Calculated properties

[Boltzmann equation in r2SCAN] FeAsTe in P21/c, temperature: 300: κ_l,avg at T = 300 K (r²SCAN) = 17.5 W m⁻¹ K⁻¹, lattice thermal conductivity along the least conductive direction at 300 K (BTE, r2SCAN) = 15.12 W m⁻¹ K⁻¹, lattice thermal conductivity anisotropy ratio κ_max/κ_min at 300 K (BTE, r2SCAN) = 1.28, average phonon broadening relative to mode frequency at 300 K from the BTE with the r2SCAN functional = 0.3 %, coherence fraction κ_C/(κ_P + κ_C) at 300 K from r2SCAN BTE calculations = 1 %
[PET-OMAD-S (machine-learned potential)] Ni2ZrSi2 in I4/mmm: elastic stiffness constant C44 = 89.98 GPa, ν (Hill average) = 0.323, polycrystalline P-wave velocity = 6.261 km/s, transverse elastic wave velocity in the polycrystal = 3.199 km/s, Debye temperature from elastic wave velocities = 449.0 K
[r²SCAN] CuZn2RhO4 in R-3m: ρ = 6.35 g cm⁻³, decomposition energy (negative if stable) = 21 meV/atom, cohesive energy per atom = 4.15 eV/atom
[r²SCAN] KSnAs in P6₃mc: formation energy per atom = -0.47 eV/atom
[GGA-PBEsol] PbHgO₂ in R3̄m (remark: without LO-TO splitting): ω_max(Γ) = 624 cm-1
[r²SCAN] CaY₂I₆ in C2/m: ρ = 4.52 g cm⁻³, decomposition energy (negative if stable) = 25 meV/atom, cohesive energy per atom = 3.57 eV/atom
[r2SCAN+U] Ti₂SiO₅ in I4₁/amd: theoretical electronic band gap = 1.35 eV
[r2SCAN+U] Cr3MoO8 in P2: magnetic moment per atom = 0.67 Bohr magnetons per atom
[PBE+D3(BJ)] WSSe in R3m, sheet, 3 layers thick: energy of cleavage = 0.65 J/m²
[GGA-PBEsol] Mg3Sn2S2 in R-3m: softest optical mode frequency at q = 0 (negative if unstable) = -72.64 cm-1
[LDA] GeSiC₂ in P6̄m2, -1% axial strain in the [11̄00] direction (remark: doubtful): harmonic average of the effective mass of holes over crystal directions = 0.480 m_e
[r²SCAN] RbK₂As in Fm3̄m, temperature: 600, doping: 21: peak thermoelectric power factor (PF) for electrons along the most favorable axis at 600 K with a constant relaxation time of 10 fs = 4.6 μW/(cm K²), hole conductivity effective mass at p = 10²¹ cm⁻³ and 600 K = 2.36 m_e, hole complexity factor at 600 K and p = 10²¹ cm⁻³ = 5.1, p-type PF_max (best axis, 600 K, τ = 10 fs) = 71.7 μW/(cm K²)
[r²SCAN] ZnReN₂ in P6₃/mmc: ρ = 10.81 g cm⁻³, cohesive energy per atom = 4.56 eV/atom, density of states at the Fermi level = 0.25 per eV per atom
[the Hubbard-I limit (on PBEsol, with multiplets scaled to measurement)] CeIr₂B₂ in Fddd: f-ion valence in the Hubbard-I approximation = 3, energy to transfer an electron from the valence band to the f shell (Hubbard-I) = 3.7 eV
[r2SCAN+rVV10] tetragonal BiOI in P4/nmm: interlayer slip barrier per unit area = 5.23 meV Å⁻²
[r2SCAN+rVV10] TaW₄S in P4/nmm: formation energy per atom = -0.25 eV/atom
[GGA-PBEsol] In₆TeO₁₂ in R3̄: ρ = 7.117 g cm⁻³, nearest-neighbor distance averaged over all atoms = 2.037 Å, a = 9.492 Å, unit-cell edge length c = 9.048 Å [measured: a = 9.441, c = 8.994 Å (powder, cell quoted from ICSD 245526)]
[r2SCAN+U] Cr₃F₇ in P1̄: ρ = 3.06 g cm⁻³, decomposition energy (negative if stable) = 60 meV/atom
[HSE] AgCoCrS₃ in P3m1: HSE06 band gap = 1.73 eV
[r2SCAN, from the Fermi surface] SrIn₄ in C2/m: directionally averaged Drude plasma energy = 3.13 eV
[r²SCAN] NiRhZn₂ in Fm3̄m: ρ = 9.72 g cm⁻³, decomposition energy (negative if stable) = -25 meV/atom, cohesive energy per atom = 3.63 eV/atom, density of states at the Fermi level = 0.37 per eV per atom
[r²SCAN] Sn(TeO₃)₂ in P3̄, neutral O-site vacancy, at the O-rich extreme: E_f = 2.60 eV
[GGA-PBEsol] LiNbO3-type LiOsO3 in R3c: maximum local magnetic moment = 0.53 Bohr magnetons, saturation magnetisation μ_0M_s = 0.00 T, modulus of the electron spin polarization P(E_F) = 0.0 %, FM stabilisation energy against the most favourable competing order = -11 meV per magnetic atom
[r²SCAN] Cs₂AlF₅ in P6̄m2: V/N = 20.9 Å³/atom [measured: Cs2AlF5 (Pmn21): volume 19.29 Å³/atom (295 K, diffraction)]
[HSE06@PBE] SrMg₂N₂ in P3̄m1, -1.6% axial strain in the [112̄0] direction: theoretical smallest direct gap = 2.995 eV
[GGA-PBEsol] CsCl-type SiRu (remark: without LO-TO splitting): ω_max(Γ) = 240 cm-1
[HSE] NaLuTe₂ in P3̄m1: theoretical minimum direct band gap = 2.85 eV
[r²SCAN] NbFeRh2 in P4/mmm: decomposition energy (negative if stable) = 67 meV/atom
[r2SCAN+rVV10] K₂LiRhCl₆ in P3̄m1: magnetic moment per atom = 0.00 Bohr magnetons per atom
[r²SCAN] K₂MoS₃ in P321: formation energy per atom = -1.09 eV/atom
[an independent-particle absorption spectrum (r2SCAN, shifted to HSE06's gap)] Li₂ZnBO₂(BO₃) in Cmc2₁, gap: HSE06, wavelength: 589, thickness: 500: theoretical offset of the absorption edge above E_g = 0.75 eV, difference in optical absorption threshold between polarizations = 0.66 eV, α at λ = 589 nm = 0.00 per μm, theoretical maximum solar cell efficiency for a film 500 nm thick = 0.0 %, n at 589 nm = 1.66, birefringence (λ = 589 nm) = 0.070
[r2SCAN+rVV10] Na₅MgGeSb in P6̄m2: ρ = 2.65 g cm⁻³, decomposition energy (negative if stable) = 38 meV/atom, cohesive energy per atom = 2.14 eV/atom